Simulation summary

Crystal; Symmetry; Case; Theory; Remark; Resistivity ρ at 300 K [μΩ-cm]; measured
C15 Pt₂Ca; #227; -; PBEsol + SOC; -; 32.0; -
Y₂Si; #63; -; PBEsol; doubtful; 101.7; -
Rh₃Zr; #221; lattice parameters set to TiRh₃ values; r2SCAN; -; 8.2; -
MnP-type PdSi; -; -; r2SCAN; -; 15.0; resistivity 20 μΩ cm
In₂PtCa; #63; -; r2SCAN; -; 15.0; resistivity 20 μΩ cm (295 K)
Rh₇Tb₄Sb₆; #229; -; r2SCAN; -; 87.0; -
B11 AgZr; #129; -; r2SCAN; -; 16.0; -
SnLa₃O; #221; -; r2SCAN; -; 42.0; -
AlAgLi₂; #216; -; r2SCAN; -; 6.7; -
Ti3MoSi2Ge2; Pmm2; -; PBEsol; -; 28.9; -
AlTiCu₂; #225; -; r2SCAN; -; 15.0; -
A15 Fe; #223; -; PBEsol; -; 31.0; Fe (bcc, Im-3m): resistivity 9.71 μΩ cm (293 K)
Fe3Si; Fm-3m; -; PBEsol; -; 26.0; resistivity 130 μΩ cm (BiF3 type (D03))
GaZr₂N; #160; -; PBEsol; -; 29.7; -
Sc₄Se₃S₂; #12; -; r2SCAN; -; 52.0; -